Calculated properties

DFT-r2SCAN gives cubic CsCdCl₃ (Pm-3m) a lowest optical-branch frequency at the BZ center (negative for an imaginary mode) of 53.32 cm⁻¹, an average linear CTE at room temperature of 20.92 ppm/°C, a macroscopic Grüneisen parameter at room temperature of 1.648, a heat capacity Cp at room temperature of 124.65 J/(mol K) and a S at 298.15 K of 225.70 J/(mol K).
DFT-PBEsol gives TiNb3 (P4/mmm) a lowest optical-branch frequency at the BZ center (negative for an imaginary mode) of 105.8 cm⁻¹, an average linear CTE at room temperature of 8.217 ppm/°C, a macroscopic Grüneisen parameter at room temperature of 1.679, a heat capacity Cp at room temperature of 101.00 J/(mol K) and a S at 298.15 K of 145.40 J/(mol K).
DFT-PBEsol gives tetragonal zircon BiVO₄ a lowest optical-branch frequency at the BZ center (negative for an imaginary mode) of 71.01 cm⁻¹, an average linear CTE at room temperature of 6.921 ppm/°C, a CTE perpendicular to c at room temperature of 4.232 ppm/°C, a c-axis coefficient of thermal expansion (CTE) at room temperature of 12.30 ppm/°C, a macroscopic Grüneisen parameter at room temperature of 1.087 and a heat capacity Cp at room temperature of 117.18 J/(mol K). When BiVO4 (monoclinic, C2/c) is measured, the linear thermal expansion coefficient is 4.664 10⁻⁶/K (ceramic, 298 to 508 K, dilatometry).
PET-OMAD-S (machine-learned potential) predicts that TaAu (P4/nmm) has a lowest optical-branch frequency at the BZ center (negative for an imaginary mode) of 55.28 cm⁻¹, an average linear CTE at room temperature of 8.235 ppm/°C, a macroscopic Grüneisen parameter at room temperature of 1.986, a heat capacity Cp at room temperature of 49.28 J/(mol K) and a S at 298.15 K of 84.66 J/(mol K).
PET-OMAD-S (machine-learned potential) predicts that Cd₂MgS₂Te (P3m1) has a lowest optical-branch frequency at the BZ center (negative for an imaginary mode) of 34.03 cm⁻¹, an average linear CTE at room temperature of 5.005 ppm/°C, a macroscopic Grüneisen parameter at room temperature of 0.514, a heat capacity Cp at room temperature of 140.64 J/(mol K) and a S at 298.15 K of 225.60 J/(mol K).
DFT-r2SCAN predicts that AlVO4 (Cmcm) has a lowest optical-branch frequency at the BZ center (negative for an imaginary mode) of 187.0 cm⁻¹, an average linear CTE at room temperature of 5.499 ppm/°C, a macroscopic Grüneisen parameter at room temperature of 0.746, a heat capacity Cp at room temperature of 101.34 J/(mol K) and a S at 298.15 K of 81.30 J/(mol K).
DFT-PBEsol gives Ru₂GaAl (P4/mmm) a lowest optical-branch frequency at the BZ center (negative for an imaginary mode) of 146.9 cm⁻¹, an average linear CTE at room temperature of 8.761 ppm/°C, a macroscopic Grüneisen parameter at room temperature of 2.031, a heat capacity Cp at room temperature of 94.88 J/(mol K) and a S at 298.15 K of 114.72 J/(mol K).
PET-OMAD-S (machine-learned potential) predicts that Mg₂LuAg (F-43m) has a lowest optical-branch frequency at the BZ center (negative for an imaginary mode) of 91.36 cm⁻¹, an average linear CTE at room temperature of 21.14 ppm/°C, a macroscopic Grüneisen parameter at room temperature of 1.834, a heat capacity Cp at room temperature of 98.56 J/(mol K) and a S at 298.15 K of 161.12 J/(mol K).
DFT-r2SCAN predicts that Ag₄Al (Immm) has a lowest optical-branch frequency at the BZ center (negative for an imaginary mode) of 57.82 cm⁻¹, an average linear CTE at room temperature of 18.79 ppm/°C, a macroscopic Grüneisen parameter at room temperature of 2.539, a heat capacity Cp at room temperature of 126.55 J/(mol K) and a S at 298.15 K of 202.30 J/(mol K).
DFT-r2SCAN predicts that CuSiSbS (R3m) has a lowest optical-branch frequency at the BZ center (negative for an imaginary mode) of 64.01 cm⁻¹, an average linear CTE at room temperature of 9.650 ppm/°C, a CTE perpendicular to c at room temperature of 9.933 ppm/°C, a c-axis coefficient of thermal expansion (CTE) at room temperature of 9.083 ppm/°C, a macroscopic Grüneisen parameter at room temperature of 1.195 and a heat capacity Cp at room temperature of 90.68 J/(mol K).
PET-OMAD-S (machine-learned potential) predicts that BeSiSb₂ (I-42d) has a lowest optical-branch frequency at the BZ center (negative for an imaginary mode) of 80.86 cm⁻¹, an average linear CTE at room temperature of 3.727 ppm/°C, a macroscopic Grüneisen parameter at room temperature of 0.448, a heat capacity Cp at room temperature of 85.48 J/(mol K) and a S at 298.15 K of 115.28 J/(mol K).
DFT-PBEsol gives Ca₂SeTe (P-6m2) a lowest optical-branch frequency at the BZ center (negative for an imaginary mode) of 65.95 cm⁻¹, an average linear CTE at room temperature of 11.20 ppm/°C, a CTE perpendicular to c at room temperature of 9.300 ppm/°C, a c-axis coefficient of thermal expansion (CTE) at room temperature of 14.99 ppm/°C, a macroscopic Grüneisen parameter at room temperature of 1.015 and a heat capacity Cp at room temperature of 96.84 J/(mol K).
PET-OMAD-S (machine-learned potential) predicts that Mg₂CuGaS₄ (I-42m) has a lowest optical-branch frequency at the BZ center (negative for an imaginary mode) of 92.74 cm⁻¹, an average linear CTE at room temperature of 5.875 ppm/°C, a macroscopic Grüneisen parameter at room temperature of 0.660, a heat capacity Cp at room temperature of 178.08 J/(mol K) and a S at 298.15 K of 225.28 J/(mol K).
DFT-PBEsol gives AlN a lowest optical-branch frequency at the BZ center (negative for an imaginary mode) of 234.4 cm⁻¹, an average linear CTE at room temperature of 2.992 ppm/°C, a CTE perpendicular to c at room temperature of 3.183 ppm/°C, a c-axis coefficient of thermal expansion (CTE) at room temperature of 2.611 ppm/°C, a macroscopic Grüneisen parameter at room temperature of 0.747 and a heat capacity Cp at room temperature of 30.60 J/(mol K). Measurements on it find a linear thermal expansion coefficient of 4.4 10⁻⁶/K (ceramic, approximate), a linear thermal expansion coefficient of 5.3 10⁻⁶/K (wurtzite, in the basal plane, 293 to 1073 K, X-ray diffraction), a linear thermal expansion coefficient of 4.2 10⁻⁶/K (along c, 293 to 1073 K) and a heat capacity of 30.2 J/(mol K) (ceramic, 300 K).
DFT-PBEsol gives TeO₂ (P2₁2₁2₁) a lowest optical-branch frequency at the BZ center (negative for an imaginary mode) of 57.80 cm⁻¹, an average linear CTE at room temperature of 12.62 ppm/°C, a macroscopic Grüneisen parameter at room temperature of 0.424, a heat capacity Cp at room temperature of 59.70 J/(mol K) and a S at 298.15 K of 72.12 J/(mol K). As measured, TeO2 (P41212) has a heat capacity of 15.89 cal/(mol K) (298 K) and a standard entropy of 74.057 J/(mol K) (298 K). As measured, TeO2 (P43212) has a Grüneisen parameter of 0.9 (295 K, from thermal expansion and heat capacity). As measured, TeO2 (amorphous) has a linear thermal expansion coefficient of 15.5 10⁻⁶/K.
DFT-PBEsol predicts that BaAgP (P-6m2) has a lowest optical-branch frequency at the BZ center (negative for an imaginary mode) of 97.72 cm⁻¹, an average linear CTE at room temperature of 14.62 ppm/°C, a CTE perpendicular to c at room temperature of 12.04 ppm/°C, a c-axis coefficient of thermal expansion (CTE) at room temperature of 19.78 ppm/°C, a macroscopic Grüneisen parameter at room temperature of 1.610 and a heat capacity Cp at room temperature of 73.17 J/(mol K).
PET-OMAD-S (machine-learned potential) predicts that In3NP2 (Imm2) has a lowest optical-branch frequency at the BZ center (negative for an imaginary mode) of 68.14 cm⁻¹, an average linear CTE at room temperature of 3.893 ppm/°C, a macroscopic Grüneisen parameter at room temperature of 0.558, a heat capacity Cp at room temperature of 131.22 J/(mol K) and a S at 298.15 K of 176.94 J/(mol K).
PET-OMAD-S (machine-learned potential) predicts that Cu₂InAlSe₄ (I-4) has a lowest optical-branch frequency at the BZ center (negative for an imaginary mode) of 54.33 cm⁻¹, an average linear CTE at room temperature of 6.690 ppm/°C, a macroscopic Grüneisen parameter at room temperature of 0.754, a heat capacity Cp at room temperature of 188.72 J/(mol K) and a S at 298.15 K of 296.80 J/(mol K).
PET-OMAD-S (machine-learned potential) predicts that Ga₃BN₂P₂ (P-4m2) has a lowest optical-branch frequency at the BZ center (negative for an imaginary mode) of 117.7 cm⁻¹, an average linear CTE at room temperature of 4.536 ppm/°C, a macroscopic Grüneisen parameter at room temperature of 0.811, a heat capacity Cp at room temperature of 150.40 J/(mol K) and a S at 298.15 K of 144.80 J/(mol K).
DFT-PBEsol gives Hf₂C (Fd-3m) a lowest optical-branch frequency at the BZ center (negative for an imaginary mode) of 127.1 cm⁻¹, an average linear CTE at room temperature of 4.459 ppm/°C, a macroscopic Grüneisen parameter at room temperature of 0.983, a heat capacity Cp at room temperature of 61.98 J/(mol K) and a S at 298.15 K of 79.38 J/(mol K).
DFT-r2SCAN gives open-framework Si (Si24) a lowest optical-branch frequency at the BZ center (negative for an imaginary mode) of 59.32 cm⁻¹, an average linear CTE at room temperature of 1.957 ppm/°C, a macroscopic Grüneisen parameter at room temperature of 0.324, a heat capacity Cp at room temperature of 2.392 k_B per atom and a S at 298.15 K of 2.367 k_B per atom. Experiment gives Si (Fd-3m) a linear thermal expansion coefficient of 2.616 10⁻⁶/K (300 K, handbook value), a Grüneisen parameter of 0.44 (298 K, heat capacity taken from Debye model, expansion and bulk modulus), a heat capacity of 20 J/(mol K) (at STP) and a standard entropy of 18.8 J/(mol K) (298.15 K, evaluated compilation).
DFT-PBEsol gives TiTe₄ (P4/mcc) a lowest optical-branch frequency at the BZ center (negative for an imaginary mode) of 66.59 cm⁻¹, an average linear CTE at room temperature of 13.62 ppm/°C, a macroscopic Grüneisen parameter at room temperature of 0.984, a heat capacity Cp at room temperature of 122.55 J/(mol K) and a S at 298.15 K of 204.35 J/(mol K).
DFT-PBEsol predicts that WC-type RuB has a lowest optical-branch frequency at the BZ center (negative for an imaginary mode) of 554.0 cm⁻¹, an average linear CTE at room temperature of 4.871 ppm/°C, a CTE perpendicular to c at room temperature of 4.938 ppm/°C, a c-axis coefficient of thermal expansion (CTE) at room temperature of 4.738 ppm/°C, a macroscopic Grüneisen parameter at room temperature of 1.567 and a heat capacity Cp at room temperature of 37.16 J/(mol K).
DFT-PBEsol predicts that InGa₂Al₂P₅ (I-4m2) has a lowest optical-branch frequency at the BZ center (negative for an imaginary mode) of 65.57 cm⁻¹, an average linear CTE at room temperature of 3.433 ppm/°C, a macroscopic Grüneisen parameter at room temperature of 0.498, a heat capacity Cp at room temperature of 215.7 J/(mol K) and a S at 298.15 K of 262.8 J/(mol K).
PET-OMAD-S (machine-learned potential) predicts that CaMg₂Sb₂ (P-3m1) has a lowest optical-branch frequency at the BZ center (negative for an imaginary mode) of 77.17 cm⁻¹, an average linear CTE at room temperature of 16.16 ppm/°C, a CTE perpendicular to c at room temperature of 10.72 ppm/°C, a c-axis coefficient of thermal expansion (CTE) at room temperature of 27.03 ppm/°C, a macroscopic Grüneisen parameter at room temperature of 1.356 and a heat capacity Cp at room temperature of 120.70 J/(mol K).
DFT-r2SCAN gives Ba₅SSe₄ (Immm) a lowest optical-branch frequency at the BZ center (negative for an imaginary mode) of 51.62 cm⁻¹, an average linear CTE at room temperature of 13.16 ppm/°C, a macroscopic Grüneisen parameter at room temperature of 1.400, a heat capacity Cp at room temperature of 248.0 J/(mol K) and a S at 298.15 K of 447.4 J/(mol K).
DFT-PBEsol predicts that Mg₃Ga (Pm-3m) has a lowest optical-branch frequency at the BZ center (negative for an imaginary mode) of 135.3 cm⁻¹, an average linear CTE at room temperature of 26.05 ppm/°C, a macroscopic Grüneisen parameter at room temperature of 1.774, a heat capacity Cp at room temperature of 99.20 J/(mol K) and a S at 298.15 K of 137.48 J/(mol K).
DFT-r2SCAN predicts that α-quartz SiO₂ (P3₂21) has a lowest optical-branch frequency at the BZ center (negative for an imaginary mode) of 132.5 cm⁻¹, an average linear CTE at room temperature of 10.63 ppm/°C, a CTE perpendicular to c at room temperature of 12.12 ppm/°C, a c-axis coefficient of thermal expansion (CTE) at room temperature of 7.662 ppm/°C, a macroscopic Grüneisen parameter at room temperature of 0.629 and a heat capacity Cp at room temperature of 44.37 J/(mol K). As measured, SiO2 (P3221) has a linear thermal expansion coefficient of 14 10⁻⁶/K (quartz, 293 to 473 K), a linear thermal expansion coefficient of 14 10⁻⁶/K (low quartz, in the basal plane), a linear thermal expansion coefficient of 14 10⁻⁶/K (low quartz, along c, 273 to 833 K), a Grüneisen parameter of 0.667 (quartz) and a heat capacity of 43.8 J/(mol K) (quartz, 273 K).
DFT-PBEsol gives AgBS₂ (P2₁) a lowest optical-branch frequency at the BZ center (negative for an imaginary mode) of 50.47 cm⁻¹, a one-third of the trace of the high-frequency dielectric tensor of 7.748, an average linear CTE at room temperature of 18.19 ppm/°C, a macroscopic Grüneisen parameter at room temperature of 1.238, a heat capacity Cp at room temperature of 82.24 J/(mol K) and a S at 298.15 K of 110.84 J/(mol K).
DFT-r2SCAN predicts that MgAg2SiS4 (P-42m) has a lowest optical-branch frequency at the BZ center (negative for an imaginary mode) of 37.48 cm⁻¹, an average linear CTE at room temperature of 5.622 ppm/°C, a macroscopic Grüneisen parameter at room temperature of 0.636, a heat capacity Cp at room temperature of 176.80 J/(mol K) and a S at 298.15 K of 258.32 J/(mol K).
DFT-PBEsol predicts that Zr2PtRuSi2 (Pmn21) has a lowest optical-branch frequency at the BZ center (negative for an imaginary mode) of 98.82 cm⁻¹, an average linear CTE at room temperature of 7.245 ppm/°C, a macroscopic Grüneisen parameter at room temperature of 1.827, a heat capacity Cp at room temperature of 138.96 J/(mol K) and a S at 298.15 K of 171.66 J/(mol K).
DFT-r2SCAN gives BeCd₂S₃ (I-4m2) a lowest optical-branch frequency at the BZ center (negative for an imaginary mode) of 46.14 cm⁻¹, an average linear CTE at room temperature of 5.756 ppm/°C, a macroscopic Grüneisen parameter at room temperature of 0.702, a heat capacity Cp at room temperature of 132.60 J/(mol K) and a S at 298.15 K of 177.24 J/(mol K).